Calculated properties

Be2CuGaTe4 (I-42m) by PET-OMat-S (machine-learned potential) → lowest optical phonon at the zone centre (negative if imaginary) 72.29 cm⁻¹
CaAu11Ge (C2/m, #12) by DFT (r2SCAN) → nearest neighbours (Au–Ge) 2.55 Å, nearest neighbours (Au–Au) 2.74 Å, nearest neighbours (Ca–Au) 3.36 Å
Mo3VSe7Te (Cm), sheet, 2 layers by rVV10 → cleavage energy 0.5 J/m2
Ba5SiO4Cl6 (C2/c) by hybrid DFT (HSE06) → computed band gap 6.2 eV
Sr4Ta2O9 (P63/m) by r2SCAN shifted to the HSE06 gap → onset of direct absorption at 1 per μm 6.12 eV, computed onset above band gap 0.22 eV, onset of direct absorption at 10 per μm 6.53 eV, direct absorption at 589 nm 0.00 per μm, efficiency of an ideal solar cell 0.5 μm thick by direct absorption 0.0 %
Sc2MoMn (P4mm, #99) by DFT (r2SCAN) → nearest neighbours (Mo–Mn) 2.57 Å, nearest neighbours (Sc–Mo) 2.90 Å, nearest neighbours (Sc–Mn) 2.93 Å
BiSc3Te6 (P2/m, #10) by r2SCAN+rVV10 → computed band gap 0.6 eV
NbW4Mo2 (Fmm2, #42) by DFT-PBEsol → bulk modulus 288 GPa
LaIn3S6 (P21/m) by DFT (r2SCAN) → energy above hull 31 meV/atom, cohesive energy 4.07 eV/atom, density 4.96 g/cm³; vs experiment: LaIn3S6 (orthorhombic, Pbam): density 4.1 g/cm³ (directly measured density)
Sm-type Li by hybrid DFT (HSE06) → volume 20 Å³/atom; vs experiment: volume 21.06 Å³/atom (20 K, diffraction)
EuPtSb (Pnma, #62) by DFT (r2SCAN) → mean Bader basin volume (Eu) 19.3 Å³, mean Bader basin volume (Pt) 26.1 Å³, mean Bader basin volume (Sb) 24.8 Å³
ordered Ba0.25Sr0.75F2 (Pm-3m, #221), Sr on the Ba site by DD-RSH-CAM → transition level above valence band (+1/0) 2.94 eV, transition level below conduction band (+1/0) 9.54 eV
Na32Mn7TaO32 (P1, #1) by r2SCAN+U → bulk modulus 57 GPa
CoSr2I6 (C2/m, #12) by PBEsol+SOC → net magnetic moment 0.3 μB/atom
LaAg2Bi2 (Cmcm) by r2SCAN+rVV10 → absorption of a small sphere in water (400 to 700 nm) 15 μm²/μm³, absorption of a small sphere in water (700 to 1350 nm) 6.7 μm²/μm³
Rb2Ce3O6 (C2/m, #12) by r2SCAN+U (remark: One compound that might be among its lowest competing phases, Ce16O27 (from the Materials Project, space group P1, with 86 atoms in its primitive cell), went uncalculated, so the energy above the hull may be too low) → energy above hull 32 meV/atom